Measurements on Rh (fcc, Fm-3m, 4 atoms per cell, 298 K) yield a unit cell volume of 55.05 Å³. By experiment, one obtains for TmTl (Pm-3m, 2 atoms per cell, diffraction) a unit cell volume of 51.11 Å³.